compound  space group  system  functional  remark  result  measured
Al2TaZn  I4/mmm  -  r2SCAN  -  ρ 7.99 g/cm3; cohesion energy 4.38 eV/atom; N(E_F) 0.364 per eV per atom  -
CCaN5Na  P2/m  -  r2SCAN  -  cell volume per atom 14.4 Å³ per atom  -
Ag2BaSb2  C2/m  -  r2SCAN+rVV10  -  cell volume per atom 26.9 Å³ per atom  -
CdK6Te4  P63mc  -  r2SCAN+rVV10  without LO-TO splitting  highest Γ-point phonon frequency 153 cm⁻¹  -
rock-salt RbF  Fm-3m  at 3 GPa  rSCAN  -  cell volume per atom 20.5 Å³ per atom  RbF (Fm-3m) at ambient pressure: volume 22.43 Å³/atom (diffraction)
Zr4NbZn3  Im-3m  -  a learned potential, quasi-harmonic to first order, on a structure that the potential relaxed and DFT didn't  -  average linear thermal expansion coefficient at 300 K (machine-learning potential) 9.2 ×10⁻⁶ K⁻¹; average coefficient of linear thermal expansion between 300 and 1000 K from a machine-learned interatomic potential 9.5 ×10⁻⁶ K⁻¹; mean Grüneisen constant at 300 K using a machine-learned force field 1.46; MLIP-predicted isochoric thermal pressure coefficient at 300 K 3.07 MPa/K; α_a(300 K) from a machine-learned interatomic potential 9.2 ×10⁻⁶ K⁻¹; coefficient of thermal expansion in the b direction at 300 K calculated with a machine learning interatomic potential 9.2 ×10⁻⁶ K⁻¹  -
frankdicksonite (BaF2)  -  at 12 gigapascals  PBEsol  -  Hill-averaged Poisson ratio 0.401; longitudinal wave velocity of the polycrystalline aggregate 5.056 km/s; transverse sound velocity v_t of the polycrystalline aggregate 2.052 km/s; θ_D^el 270.5 K  BaF2 (CaF2 type, Fm-3m) at ambient pressure: Debye temperature 294 K (298 K, diffraction, X-ray Debye-Waller factors); BaF2 (cubic, Fm-3m) at ambient pressure: Poisson's ratio 0.31 (293 K, polycrystal average from single-crystal data); BaF2 (fluorite, Fm-3m) at ambient pressure: longitudinal speed of sound 4.35 km/s (polycrystal), transverse speed of sound 2.28 km/s (polycrystal)
Hf2I3Br  P21/m  -  r2SCAN+rVV10  -  formation energy -0.94 eV/atom  -
Ba2HgAs2  Cmc21  -  HSE06  -  calculated band-gap energy 0.64 eV  -
chalcopyrite ZnSnP2  I-42d  gap: HSE06, wavelength: 589, thickness: 500  an independent-particle absorption spectrum (r2SCAN+rVV10, shifted to HSE06's gap)  -  calculated absorption onset relative to the band gap 0.04 eV; refractive index n (λ = 589 nm) 3.66; birefringence at 589 nm 0.030  -
Co2PtSn3Ta3  Imm2  -  r2SCAN  -  ρ 12.20 g/cm3; cohesion energy 5.68 eV/atom; N(E_F) 0.50 per eV per atom  -
Cl6Cu4SeV  F-43m  -  r2SCAN+U  -  shear modulus G 12 GPa; E-modulus 34 GPa  -
Cu2ZnTiS4  I-4  temperature: 300, doping: 20  scattering in proportion to the density of states in r2SCAN with spin-orbit coupling  -  n-type Seebeck coefficient S (n = 10²⁰ cm⁻³, T = 300 K, scattering rate ∝ DOS) -71 μV K⁻¹; Seebeck coefficient at 300 K and a hole concentration of 10²⁰ cm⁻³ (scattering rate proportional to the DOS) 192 μV K⁻¹  -
BNi2  I4/mcm  -  r2SCAN  doubtful: it includes the strain energy of another functional's geometry  formation energy -0.29 eV/atom  formation enthalpy -63.8 kJ/mol (tetragonal, 298 K)
KLaS2  R-3m  (0001) in-plane biaxial strain of +4.5%  GW (G0W0@PBE)  -  calculated lowest direct bandgap 4.576 eV  -
BiBrSe4Sn3  Cm  -  r2SCAN, of the electrons alone, at long wavelengths  -  optical anisotropy Δn 0.650; index of refraction (n) 4.222  -